DFT results

Crystal & Symmetry & Functional & Result & lab value \\
\hline
UO3 & Pm-3m & r2SCAN+U & calculated smallest direct band-gap energy E$_g$,dir 2.30 eV & UO3 (P21): band gap = 2.17 eV (experimental value quoted from Idriss) \\
tetragonal ordered Rb$_{0.5}$Na$_{0.5}$N$_2$ & I4$_1$/amd & r²SCAN & CIELAB lightness 73; a* value 7; b* (CIELAB color) 102; CIELAB chroma C* 102 & - \\
Co1 O6 Sr2 W1 & No. 2 & r2SCAN+U & stiffness coefficient c$_{24}$ -17.4 GPa; stiffness coefficient c$_{25}$ -9.3 GPa; stiffness coefficient c$_{26}$ 12.2 GPa; stiffness coefficient c$_{34}$ 11.0 GPa; stiffness coefficient c$_{35}$ 2.0 GPa; stiffness coefficient c$_{36}$ -2.4 GPa & - \\
Sr2Mg12Sn7 & P-6 & r²SCAN & average Sr Bader charge 1.40 e; average Mg Bader charge 1.49 e; average Sn Bader charge -2.95 e & - \\
orthorhombic Ba2BePuS5 & Cmc2_1 & r2SCAN+rVV10 & hole effective density of states (Nv) at room temperature 8e+19 cm⁻³; spacing between the uppermost valence band and the next one of like spin 0.00 eV; ΔE to VB top of opposite spin 0.37 eV & - \\
trigonal Rb$_3$As$_5$O$_9$ & P31m & r2SCAN shifted to the HSE06 gap & refractive index extrapolated to infinite wavelength 1.74; high-frequency dielectric constant 3.01; index of refraction n for 589 nm light 1.77; double refraction at long wavelengths 0.034; optical birefringence at 589 nm 0.045; constringence 28 & - \\
CsNbBr6 & R-3m & HSE & calculated minimum direct band gap 2.468 eV & - \\
C14H16O3 & P21/m & r2SCAN+rVV10 & hull distance 194 meV atom⁻¹; cohesive energy (E$_{coh}$) 4.86 eV per atom; crystal density 1.36 g/cm³ & - \\